Computed values

PBEsol predicts that VMoPt4 [Pmmm] (constrained to the NbMoPt4 lattice) (remark: without LO-TO splitting) has a highest phonon wavenumber at q = 0 (without LO–TO splitting) of 210 cm⁻¹. MACE-MPA-0+D3(BJ) (machine-learned potential) gives Cs2Sr2STe2 [C2/m] (remark: without LO-TO splitting) a highest phonon wavenumber at q = 0 (without LO–TO splitting) of 298 cm⁻¹. r²SCAN gives Nb3Si [I-4] (remark: without LO-TO splitting) a highest phonon wavenumber at q = 0 (without LO–TO splitting) of 403 cm⁻¹. PET-OMat-S (machine-learned potential) gives Hf2CSn MAX phase (+6.75% shear deformation between [1-100] and [0001]) (remark: without LO-TO splitting) a highest phonon wavenumber at q = 0 (without LO–TO splitting) of 608 cm⁻¹. GFN1-xTB (tight binding) predicts that GeSi5 [P-3m1] (-2% uniaxial strain along [0001]) (remark: without LO-TO splitting) has a highest phonon wavenumber at q = 0 (without LO–TO splitting) of 450 cm⁻¹. r²SCAN predicts that Zr3Ni4Sb2As2 [I-42m] (remark: without LO-TO splitting) has a highest phonon wavenumber at q = 0 (without LO–TO splitting) of 262 cm⁻¹. r²SCAN gives MoPt2 [Immm] (-2% uniaxial strain along [010]) (remark: without LO-TO splitting) a highest phonon wavenumber at q = 0 (without LO–TO splitting) of 185 cm⁻¹. r²SCAN predicts that MgV2O6 [C2/m] (-2.4% uniaxial strain along [100]) (remark: doubtful: a label or description may not fit the structure that was computed; without LO-TO splitting) has a highest phonon wavenumber at q = 0 (without LO–TO splitting) of 1011 cm⁻¹. Measurements on unstrained MgV2O6 (C2/m) find a highest zone-centre phonon of 925 cm⁻¹ (powder, Raman). PBEsol gives Mg2ScTiIr2Zn2 [P-4m2] (remark: without LO-TO splitting) a highest phonon wavenumber at q = 0 (without LO–TO splitting) of 326 cm⁻¹. SevenNet-0 (machine-learned potential) gives Fe4Ir [I4/m] (+1% axial strain in the [110] direction) (remark: without LO-TO splitting) a highest phonon wavenumber at q = 0 (without LO–TO splitting) of 303 cm⁻¹. r²SCAN predicts that cubic perovskite barium titanium oxide (remark: has imaginary modes; without LO-TO splitting) has a highest phonon wavenumber at q = 0 (without LO–TO splitting) of 473 cm⁻¹. In experiments on BaTiO3 (P4mm), the highest zone-centre phonon is 515 cm⁻¹ (single crystal, Raman). PBEsol predicts that HgMg3S2Se2 [Pmm2] (remark: without LO-TO splitting) has a highest phonon wavenumber at q = 0 (without LO–TO splitting) of 355 cm⁻¹. r²SCAN predicts that Rb2ThSi3O9 [P63/m] (remark: without LO-TO splitting) has a highest phonon wavenumber at q = 0 (without LO–TO splitting) of 1121 cm⁻¹. r²SCAN predicts that trirutile magnesium ditantalate (remark: without LO-TO splitting) has a highest phonon wavenumber at q = 0 (without LO–TO splitting) of 891 cm⁻¹. r²SCAN gives MnNi7 [Fm-3m] (remark: without LO-TO splitting) a highest phonon wavenumber at q = 0 (without LO–TO splitting) of 320 cm⁻¹. PBEsol gives NbWIr6 [P-6m2] (remark: without LO-TO splitting) a highest phonon wavenumber at q = 0 (without LO–TO splitting) of 223 cm⁻¹. PBEsol gives KRbLaYTe4 [P2/m] ((001) biaxial strain, ε∥ = +1.6%, ε⊥ = 0) (remark: without LO-TO splitting) a highest phonon wavenumber at q = 0 (without LO–TO splitting) of 157 cm⁻¹. r²SCAN predicts that strontium hafnium oxide (SrHfO3) [R-3] (remark: without LO-TO splitting) has a highest phonon wavenumber at q = 0 (without LO–TO splitting) of 665 cm⁻¹. HSE06 predicts that Mg2Zn3S3Te2 [R3m] (remark: without LO-TO splitting) has a highest phonon wavenumber at q = 0 (without LO–TO splitting) of 366 cm⁻¹. r²SCAN gives Fe2Co3Ge [P-3m1] (remark: without LO-TO splitting) a highest phonon wavenumber at q = 0 (without LO–TO splitting) of 285 cm⁻¹. PET-OMAD-S (machine-learned potential) gives TiTa2WN4 [P3m1] (remark: without LO-TO splitting) a highest phonon wavenumber at q = 0 (without LO–TO splitting) of 615 cm⁻¹. SevenNet-0 (machine-learned potential) gives CaAg2SiSe4 [I222] (remark: without LO-TO splitting) a highest phonon wavenumber at q = 0 (without LO–TO splitting) of 370 cm⁻¹. r²SCAN gives GdW2O6N [Pa-3] (remark: without LO-TO splitting) a highest phonon wavenumber at q = 0 (without LO–TO splitting) of 1160 cm⁻¹. r²SCAN predicts that NaNd2OsO6 [P21/c] (remark: without LO-TO splitting) has a highest phonon wavenumber at q = 0 (without LO–TO splitting) of 706 cm⁻¹. r²SCAN predicts that beryllium dichloride (BeCl2) [I-42d] (remark: without LO-TO splitting) has a highest phonon wavenumber at q = 0 (without LO–TO splitting) of 580 cm⁻¹. HISS gives Zr2InAl [P4/mmm] (-0.5% biaxial strain in the (100) plane) (remark: without LO-TO splitting) a highest phonon wavenumber at q = 0 (without LO–TO splitting) of 313 cm⁻¹. HSE06 gives Cs2LiInCl6 [P-3m1] (+0.75% axial strain in the [1-100] direction) (remark: without LO-TO splitting) a highest phonon wavenumber at q = 0 (without LO–TO splitting) of 325 cm⁻¹. As measured, unstrained Cs2LiInCl6 (R-3m) has a highest zone-centre phonon of 321 cm⁻¹ (powder, Raman). r²SCAN gives HgZn2SeTe2 [Imm2] (+0.5% uniaxial strain along [010]) (remark: without LO-TO splitting) a highest phonon wavenumber at q = 0 (without LO–TO splitting) of 193 cm⁻¹. PBEsol predicts that Cd2SSe [Pmn21] (remark: without LO-TO splitting) has a highest phonon wavenumber at q = 0 (without LO–TO splitting) of 277 cm⁻¹. r2SCANh predicts that KHI2 [Pnnm] (remark: without LO-TO splitting) has a highest phonon wavenumber at q = 0 (without LO–TO splitting) of 840 cm⁻¹. r²SCAN gives Ba2Y(CO3)2F3 [Pbcn] (remark: without LO-TO splitting) a highest phonon wavenumber at q = 0 (without LO–TO splitting) of 1587 cm⁻¹. optB88-vdW predicts that caesium cyanide (CsCN) [Pmmn] (remark: without LO-TO splitting) has a highest phonon wavenumber at q = 0 (without LO–TO splitting) of 2077 cm⁻¹.